Simulation summary

orthorhombic Cs₂PdClF₃ (Amm2) was studied in r2SCAN+rVV10, where its volume per atom equals 25.0 Å3/atom.
Within LDA, L12 ScAl₃ (under biaxial strain of -4.5% in the (110) plane) is found to have a volume per atom of 15.4 Å3/atom.
monoclinic RbCr₂F₆ (C2) was studied in r2SCAN, where its volume per atom equals 15.3 Å3/atom.
Within PBEsol+D3, Li2CaGeO4 (I-42m) is found to have a volume per atom of 10.7 Å3/atom. Experimentally, it has a volume of 10.89 Å³/atom (diffraction).
Within r2SCAN, Li2O (Fm-3m) is found to have a volume per atom of 8.0 Å3/atom. In the lab, it shows a volume of 8.22 Å³/atom (diffraction).
rhombohedral Sc₂CO (R3̄m) was studied in r2SCAN+rVV10, where its volume per atom equals 11.9 Å3/atom.
hexagonal LiPd (P6̄m2) was studied in PBE, where its volume per atom equals 14.1 Å3/atom. In the lab, it shows a volume of 13.85 Å³/atom (diffraction).
GaSnO(BO3) (Pmn21) was studied in r2SCAN+rVV10, where its volume per atom equals 12.6 Å3/atom.